| Crystal | Symmetry | System | Theory | Remark | Result | experiment |
|---|---|---|---|---|---|---|
| Ba2HFI2 | P-4m2 | +1.6% uniaxial strain parallel to [110] | r2SCAN meta-GGA | - | calculated minimum direct energy gap 4.126 eV | - |
| Ag$_{2}$AlAsSe$_{4}$ | I-4 | - | r²SCAN+rVV10 | - | electron effective mass 0.66 m_0 | - |
| NbZn$_{2}$ | I4/mmm | - | WC | - | DOS near E$_{F}$ (about ±0.2 eV) 0.301 states/eV per atom; average v$_{F}$ 6.728 10⁵ m/s | - |
| O$_{10}$SrV$_{4}$ | P-1 | - | r²SCAN+U | - | magnetic ordering (Curie) temperature 10 K; molecular-field ordering temperature 23 K; paramagnetic Curie–Weiss temperature 22 K; magnon bandwidth W 22 meV | - |
| AgMg2AlSe4 | Pmn21 | - | r2SCAN meta-GGA | - | bulk modulus K 53 GPa | - |
| TeO$_{2}$(100) with a KAlF$_{4}$(001) overlayer | - | - | r²SCAN+rVV10 | - | work of separation (WoS) 0.439 J m⁻²; shortest interatomic distance across the interface 2.50 angstrom; interfacial dipole energy -1.25 eV | - |
| HgMgPd$_{2}$Sr | I-4m2 | - | GGA-PBEsol | - | volume per atom 22 A^3/atom | - |
| Er(0001) with a RuO$_{2}$(100) overlayer | - | - | r²SCAN+rVV10 | - | work of separation (WoS) 7.94 J m⁻²; shortest interatomic distance across the interface 2.05 angstrom; work function of the film minus that of the substrate 2.41 eV | - |
| BrCLiO$_{2}$ | Pmmn | - | r²SCAN+rVV10 | - | electron effective mass along [001] 0.46 m_0; m$_{e}$*[100] 0.50 m_0; m$_{e}$* along b 0.65 m_0 | - |
| IrMo$_{3}$Te$_{5}$ | P-1 | - | r2SCAN meta-GGA | - | formation enthalpy -0.3 eV/atom | - |
| D022 Ni$_{3}$Ta | I4/mmm | - | HSE06 hybrid DFT | - | DOS near E$_{F}$ (about ±0.2 eV) 0.262 states/eV per atom; average v$_{F}$ 6.326 10⁵ m/s | - |
| double perovskite Ba$_{2}$CaO$_{6}$Te | - | K$_\text{Ba}$ | DD-RSH-CAM | further charges may be stable | acceptor ionization energy (0/-) 1.51 eV; (0/-) CTL below the CBM 5.38 eV | - |
| O$_{5}$Ta$_{2}$ | Cmmm | - | optB86b-vdW | - | calculated minimum direct energy gap 2.783 eV | O5Ta2 (Amm2): band gap = 4.0 eV (powder, diffuse reflectance) |
| BaZrO$_{3}$(100) with a hexagonal CdSe(10-10) overlayer | - | - | r²SCAN+rVV10 | - | work of separation (WoS) 0.64 J m⁻²; shortest interatomic distance across the interface 2.20 angstrom; interfacial dipole energy 2.52 eV | - |
| PtRuTi$_{2}$ | Cmcm | - | r2SCAN meta-GGA | - | L* value 77; CIELAB a* 2; b* value -1; CIELAB chroma 2 | - |
| AcCuIn4 | Cmcm | - | r2SCAN meta-GGA | - | shear elastic modulus 27 GPa; Young's modulus E 71 GPa | - |